{"compound": "NbCu₃Se₂S₂", "space_group": "Cmm2", "method": "a calculation of effective masses (r²SCAN on HSE06's structure, without spin-orbit coupling)", "abs(Ev↑ − Ev↓) [eV]": 0.00, "mean m* of the heavier charge carrier (r²SCAN) [m₀]": 1.20}
{"compound": "BaSrSi2O6", "space_group": "P21", "method": "r2SCAN", "bulk modulus B0 [GPa]": 62}
{"compound": "CrCaF₅", "space_group": "C2/c", "method": "r²SCAN+U+rVV10", "theoretical density [g/cm^3]": 3.18, "ΔE vs. competing phases [meV atom⁻¹]": 21}
{"compound": "alpha-CsCl", "space_group": "Pm3̄m", "method": "GW (G0W0 from PBE)", "theoretical direct band gap [eV]": 7.886, "expt.": "band gap = 8.3 eV"}
{"compound": "ordered Sc₀.₅In₀.₅N", "space_group": "P4̄m2", "system": "+1.2% uniaxial strain along [001]", "method": "PBEsol", "⟨ε⊥⟩ [%]": -0.475}
{"compound": "Hg₄Li₂O₃", "space_group": "Fmm2", "method": "r2SCAN", "theoretical density [g/cm^3]": 9.04, "ΔE vs. competing phases [meV atom⁻¹]": 48, "cohesive energy (E_coh) [eV atom⁻¹]": 2.37}
{"compound": "NpPaO₆", "space_group": "Fm3̄m", "method": "PBEsol", "formation enthalpy [eV atom⁻¹]": -2.9}
{"compound": "Ga4As3P", "space_group": "P-43m", "method": "PBEsol", "longitudinal sound speed in the polycrystalline material [km/s]": 5.150, "transverse sound velocity vt of the polycrystalline aggregate [km/s]": 3.004, "Debye temperature from elastic constants [K]": 354.1}
{"compound": "Sn₁₁PbN₁₆", "space_group": "P4̄m2", "method": "HSE06", "theoretical density [g/cm^3]": 7.83, "ΔE vs. competing phases [meV atom⁻¹]": 300}
{"compound": "half-Heusler CdLiAs", "space_group": "F4̄3m", "method": "r²SCAN+rVV10", "shear modulus μ [GPa]": 34, "tensile modulus [GPa]": 85}
{"compound": "NH₄GeBr₃", "space_group": "R3", "method": "r²SCAN+rVV10", "formation enthalpy [eV atom⁻¹]": -0.6}
{"compound": "SmSCl", "space_group": "Pmmn", "method": "r²SCAN+rVV10", "theoretical density [g/cm^3]": 4.38, "ΔE vs. competing phases [meV atom⁻¹]": 60}